Calculated properties

| Crystal | Space group | System | experiment | Theory | Result |
|---|---|---|---|---|---|
| tetragonal diplatinum silicide | - | - | volume 15.49 Å³/atom (diffraction) | SCAN+rVV10 | volume per atom 14.9 Å3/atom |
| rhombohedral Ba2Cu6GaSi | R-3m, no. 166 | - | - | r2SCAN meta-GGA | unscreened Drude plasma energy 3.32 eV; lowest bare plasma energy over all polarisations 2.47 eV; energy of the lowest plasmon mode 11.16 eV; −ε1/ε2 at 633 nm 0.45; solar absorptance αs (opaque) 41 %; visible light transmission (VLT) through a 10 nm film 36 % |
| rhombohedral Cs2V3MoF12 | R-3m, no. 166 | - | - | r2SCAN meta-GGA | mean atomic spin moment of vanadium including its induced spin density 2.66 μB; mean atomic spin moment of molybdenum including its induced spin density 3 μB |
| orthorhombic CoSi2 (cobalt disilicide) | Cmce, no. 64 | neutral Si monovacancy, Wyckoff position 8f (0, 0.16, 0.34), in the Si-rich limit | - | r2SCAN meta-GGA | unrelaxed E_form 2.66 eV; net magnetic moment change Δμ 0.0 μB |
| orthorhombic BaAu3In | Cmcm, no. 63 | - | - | r2SCAN meta-GGA | N(EF) 0.35 per eV per atom |
| amorphous As20Ge12Si9Se39.5Te19.5 | - | - | - | a learned potential | mass density ρm 4.257 g/cm3; atomic number density 31.149 atoms/nm³; average coordination number 2.645 |
| orthorhombic La2PdAg2 | Amm2, no. 38 | - | - | r2SCAN meta-GGA | C11 80.1 GPa; C12 55.6 GPa; C13 39.4 GPa; C22 86.9 GPa; C23 58.1 GPa; C33 98.3 GPa |
| Ca2Mg3Ag | P63/mmc | - | - | r2SCAN meta-GGA | 3d-projected local density of states at the Fermi level per eV per calcium atom 0.80; 4d-projected local density of states at the Fermi level per eV per silver atom 0.028 |